| formula | space group | functional | hole effective mass (harmonic mean over directions) [m₀] | G_VRH [GPa] | Young's modulus (Voigt–Reuss–Hill average) [GPa] | elastic constant C11 [GPa] | elastic constant C12 [GPa] | elastic constant C13 [GPa] | lab value |
|---|---|---|---|---|---|---|---|---|---|
| rutile SnO2 | P42/mnm | PBEsol | 1.390 | 87.13 | 226.8 | 228.1 | 161.6 | 142.6 | shear modulus = 98 GPa (polycrystal, 293 K), Young's modulus = 263 GPa (298 K), C11 = 262 GPa (single crystal, ultrasonic pulse superposition), C12 = 177.2 GPa (single crystal), C13 = 156 GPa (single crystal, ultrasonic pulse superposition) |